Compound  Symmetry  System  Theory  Remark  Result  experiment
largely disordered NbNi–a-ZrO₂ interface, with 2 O/nm² at the interface  -  -  r2SCAN meta-GGA  a learned potential made the glass; this method failed its lab check  effective metal work function 4.062 eV  -
Ca₂O₆SnZr  #146  -  r2SCAN meta-GGA  -  298 K rms displacement ⟨u_c²⟩^(1/2) of oxygen atoms 0.088 Å; root mean square atomic displacement (O, ⊥ c, 298 K) 0.079 Å  -
Cu₃Ga₄GeSr₂  #115  -  r2SCAN meta-GGA  -  mean Bader atomic volume of strontium 18.3 Å^3; mean Bader atomic volume of copper 18.1 Å^3; mean Bader atomic volume of gallium 19.5 Å^3; mean Bader atomic volume of germanium 22.4 Å^3  -
lutetium disilicate  #12  ε_biax = +1.5% in the (100) plane  HSE06 hybrid DFT  -  calculated minimum direct band gap 6.500 eV  unstrained Lu2Si2O7 (C2/m): optical gap 7.15 eV (10 K, exciton peak in synchrotron VUV luminescence excitation)
Ga2AlAs3  Cmc21  Cmc21 order with 56% unlike pairs  MACE-MPA-0 (machine-learned potential)  -  formation enthalpy -0.40 eV/atom  -
O₃SrV  #194  -  r2SCAN meta-GGA  the magnetic order is undecided  net spin moment 0.00 μB/atom  -
Bi4Se3S3  Pmc21  electrons  r2SCAN with spin–orbit coupling  The undoped crystal's own electrons and holes change the coefficient by 10 μV/K or more up to 10¹⁸ per cm³ at 900 K, and the second set's often at heavier doping and lower temperature too. Those values hang on the gap, and on giving electrons and holes the same relaxation time. r2SCAN usually makes a gap too narrow. HSE06 gives these bands a gap of 1.11 eV  peak relaxation-time-normalized power factor at 300 K 6.2 ×10¹⁰ W/(m K² s); peak relaxation-time-normalized power factor at 600 K 12 ×10¹⁰ W/(m K² s); peak relaxation-time-normalized power factor at 900 K 16 ×10¹⁰ W/(m K² s)  -
AgAl₅Zn₄  #12  -  r2SCAN meta-GGA  -  mean Bader atomic volume of silver 20.8 Å^3; mean Bader atomic volume of zinc 16.4 Å^3; mean Bader atomic volume of aluminum 13.9 Å^3  -
Cr₃IrN  #221  -  r2SCAN meta-GGA  -  real part of the dielectric function at 633 nm 5.5; imaginary permittivity ε″ at 633 nm 24  -
AlN₄Ti₃  #221  neutral V_Al center, in the aluminum-rich limit  r2SCAN meta-GGA  -  E_f -1.24 eV  -
Co₆La₁₂Mg  #204  -  r2SCAN meta-GGA  -  shortest Co–Co distance 2.26 Å; distance between the nearest lanthanum and cobalt atoms 2.78 Å; distance between the nearest lanthanum and magnesium atoms 3.77 Å  -
AgAu₂F₈  #14  -  HSE06 hybrid DFT  -  size of the largest magnetic moment inside any silver atomic sphere 0.63 Bohr magnetons  -